{"formula": "cubic SiO2", "sg": "I213", "xc": "HSE", "calculated band-gap energy [eV]": 7.7, "experiment": "SiO2 (amorphous): band gap 8.8 eV (photoconductivity threshold taken as the gap)"}
{"formula": "rocksalt ScAs", "sg": "Fm-3m", "case": "external pressure of 10 GPa", "xc": "GGA-PBE", "calculated band-gap energy [eV]": 0.0, "experiment": "ScAs (Fm-3m) at ambient pressure: band gap 0 eV (metallic, no gap)"}
{"formula": "orthorhombic Sr2PdGe2O7", "sg": "Cmcm", "xc": "r²SCAN", "calculated band-gap energy [eV]": 2.3}
{"formula": "trigonal In3PAs2", "sg": "P3m1", "xc": "PW91", "calculated band-gap energy [eV]": 0.0, "experiment": "In3PAs2 (alloy, F-43m): band gap 0.7 eV (0 K, transmission edge and photoluminescence)"}